Simulation summary

1. AuLaO [P4/nmm]: r2SCAN (remark: without LO-TO splitting) highest optical phonon frequency at Γ 437 cm⁻¹
2. LiInS2 [P3m1]: PET-OMat-S (machine-learned potential) (remark: without LO-TO splitting) highest optical phonon frequency at Γ 360 cm⁻¹ [measured: LiInS2 (Pna21): highest zone-centre phonon 400 cm⁻¹ (at room temperature, by infrared reflectivity, on a single crystal)]
3. NbCsK₂O₄ [I4̄]: MACE-MPA-0 (machine-learned potential) (remark: without LO-TO splitting) highest optical phonon frequency at Γ 748 cm⁻¹
4. Al₂GaScN₄ [Pmm2]: PBEsol (remark: without LO-TO splitting) highest optical phonon frequency at Γ 696 cm⁻¹